Values from experiment

MgH14SO11 (P212121, Z = 4, diffraction) by measurement -> unit cell volume 979.7 Å³, or 9.07 Å³ per atom
Hf2K(PO4)3 (rhombohedral, R-3c, hexagonal axes, 108 atoms per cell) by measurement -> unit cell volume 1547 Å³, or 14.32 Å³ per atom
KF (Fm-3m, Z = 4) by measurement -> unit cell volume 151.4 Å³, or 18.93 Å³ per atom
DyCoSi (Pnma, Z = 4, diffraction) by measurement -> unit cell volume 202.3 Å³, or 16.86 Å³ per atom
YbFe4Sb12 (filled skutterudite, Im-3, 34 atoms per cell) by measurement -> unit cell volume 767.8 Å³, or 22.58 Å³ per atom
Li2CdSn (F-43m, Z = 4, experimental value quoted from Pobitschka and Schuster) by measurement -> unit cell volume 304.4 Å³, or 19.03 Å³ per atom
Co3N22H8 (P21/c, Z = 2, 293 K, diffraction) by measurement -> unit cell volume 729.1 Å³, or 11.05 Å³ per atom
YbSiAg (P-62m, Z = 3, diffraction) by measurement -> unit cell volume 171.4 Å³, or 19.04 Å³ per atom
Au2TlP2 (Cmcm, Z = 4, X-ray diffraction) by measurement -> unit cell volume 413.1 Å³, or 20.66 Å³ per atom
Cr2S3 (rhombohedral, R-3, hexagonal axes, 30 atoms per cell) by measurement -> unit cell volume 508.6 Å³, or 16.95 Å³ per atom
NpSeO5 (P21/m, 14 atoms per cell, 296 K, diffraction) by measurement -> unit cell volume 211 Å³, or 15.07 Å³ per atom
C16H12N2NiO8S4 (P-1, Z = 1, 173 K, diffraction) by measurement -> unit cell volume 492.2 Å³, or 11.45 Å³ per atom
GaHO2 (Pnma, 16 atoms per cell, diffraction) by measurement -> unit cell volume 131 Å³, or 8.19 Å³ per atom
Fe3Si (Fm-3m, Z = 4) by measurement -> unit cell volume 179.4 Å³, or 11.21 Å³ per atom
Au3Cu (cP4, Pm-3m, 4 atoms per cell) by measurement -> unit cell volume 63.3 Å³, or 15.82 Å³ per atom
La2ClCN3 (Cmmm, 28 atoms per cell, single crystal, 293 K, single-crystal X-ray diffraction) by measurement -> unit cell volume 510.5 Å³, or 18.23 Å³ per atom